{"formula": "C16 Zr2Ni", "xc": "revTPSS", "total magnetic moment per atom [μB/atom]": 0.00}
{"formula": "Ti2Nb5Mo", "sg": "#139", "xc": "r²SCAN", "total magnetic moment per atom [μB/atom]": 0.00}
{"formula": "La2VO5", "sg": "#62", "xc": "r²SCAN+U", "remark": "the magnetic order is undecided", "total magnetic moment per atom [μB/atom]": 0.00}
{"formula": "KNa2CuF6", "sg": "#14", "xc": "r²SCAN", "total magnetic moment per atom [μB/atom]": 0.20}
{"formula": "Rb4AmF10", "sg": "#12", "xc": "r²SCAN", "total magnetic moment per atom [μB/atom]": 0.33}
{"formula": "NaScSi2O6", "sg": "#15", "xc": "r²SCAN", "total magnetic moment per atom [μB/atom]": 0.00}
{"formula": "Pd(BF4)F", "sg": "#85", "xc": "r²SCAN", "total magnetic moment per atom [μB/atom]": 0.00}
{"formula": "Ce2NBr", "sg": "#194", "xc": "r²SCAN", "total magnetic moment per atom [μB/atom]": 0.00}
{"formula": "SrSc3As3", "sg": "C2/m", "xc": "r²SCAN", "remark": "the magnetic order is undecided", "total magnetic moment per atom [μB/atom]": 0.02}
{"formula": "MnRh6Al5", "sg": "#65", "xc": "HSE12s", "total magnetic moment per atom [μB/atom]": 0.41}
{"formula": "Ca3Ni8Zn", "sg": "#160", "xc": "r²SCAN", "total magnetic moment per atom [μB/atom]": 0.16}
{"formula": "TlCuUTe3", "sg": "Cmcm", "xc": "r²SCAN+rVV10", "total magnetic moment per atom [μB/atom]": 0.33}
{"formula": "TiAu2", "sg": "P2/m", "xc": "r²SCAN", "total magnetic moment per atom [μB/atom]": 0.50}
{"formula": "K2CuNpO6", "sg": "#87", "xc": "r²SCAN+U", "total magnetic moment per atom [μB/atom]": 0.00}
{"formula": "RbBe2CrF8", "sg": "#148", "xc": "r²SCAN+U", "total magnetic moment per atom [μB/atom]": 0.25}
{"formula": "Cr2(OH)3Cl3", "sg": "Fdd2", "xc": "r²SCAN+U", "remark": "the magnetic order is undecided", "total magnetic moment per atom [μB/atom]": 0.55}
{"formula": "Pb2MnGa2O6", "sg": "#166", "case": "external pressure of 5 GPa", "xc": "PBEsol", "total magnetic moment per atom [μB/atom]": 0.21}
{"formula": "Bi3Se2", "sg": "#166", "xc": "r²SCAN+rVV10", "total magnetic moment per atom [μB/atom]": 0.00}
{"formula": "Mn3CoSi4", "sg": "#146", "xc": "r²SCAN", "total magnetic moment per atom [μB/atom]": 0.78}
{"formula": "Co3InN", "sg": "Pm-3m", "xc": "LDA", "total magnetic moment per atom [μB/atom]": 0.48}
{"formula": "Cr2Ru", "sg": "#227", "xc": "r²SCAN", "total magnetic moment per atom [μB/atom]": 0.00}
{"formula": "CoPdO4", "sg": "#14", "xc": "r²SCAN+U", "total magnetic moment per atom [μB/atom]": 0.17}
{"formula": "Zr3WMn8", "sg": "#1", "xc": "r²SCAN", "total magnetic moment per atom [μB/atom]": 0.40}
{"formula": "LiCa2PuS4", "sg": "#10", "xc": "r²SCAN", "total magnetic moment per atom [μB/atom]": 0.62}
{"formula": "NiFBr", "sg": "#11", "xc": "HSE06", "total magnetic moment per atom [μB/atom]": 0.67}
{"formula": "akimotoite (MgSiO3)", "sg": "R-3", "xc": "HSE06", "total magnetic moment per atom [μB/atom]": 0.00}
{"formula": "RbK2UCl6", "sg": "#146", "xc": "r²SCAN+U", "total magnetic moment per atom [μB/atom]": 0.30}
{"formula": "TiFeCoSi", "sg": "#93", "xc": "PBEsol", "total magnetic moment per atom [μB/atom]": 0.21, "experimental value": "TiFeCoSi (F-43m): saturation moment per atom = 0.3108 μB (magnetometry)"}
{"formula": "ordered BaZr0.5Ti0.5S3", "sg": "#14", "xc": "r²SCAN+rVV10", "total magnetic moment per atom [μB/atom]": 0.00}
{"formula": "ZrNb4Mn5", "sg": "P4/mmm", "xc": "r²SCAN", "total magnetic moment per atom [μB/atom]": 0.46}
{"formula": "YCrMoO6", "sg": "P-31c", "xc": "r²SCAN+U", "total magnetic moment per atom [μB/atom]": 0.33}
{"formula": "LaCe3Ti4O12", "sg": "#6", "xc": "r²SCAN+U", "total magnetic moment per atom [μB/atom]": 0.35}